Calculated properties

HfSbSe4 (space group #12)
functional: optB88-vdW
volume: 27.0 Å³ per atom

BaCaS2 (space group #166)
functional: HSE06
volume: 27.8 Å³ per atom

C2Nb2Zr (space group #71)
functional: HSE06
volume: 13.9 Å³ per atom

Br2Cl4Na2Te (space group #139)
functional: HSE06
volume: 30.0 Å³ per atom

GaTi2 (space group #194)
functional: r²SCAN
volume: 16.1 Å³ per atom
experimental value: volume = 16.15 Å³/atom (diffraction)

Zr6CoZn5 (space group Immm)
functional: r²SCAN
volume: 18.1 Å³ per atom

WRh3 (space group P63/mmc)
functional: r²SCAN
volume: 14.0 Å³ per atom
experimental value: volume = 14.00 Å³/atom (diffraction)

Cu3MgSn4Sr2 (space group #115)
functional: r²SCAN
volume: 23.3 Å³ per atom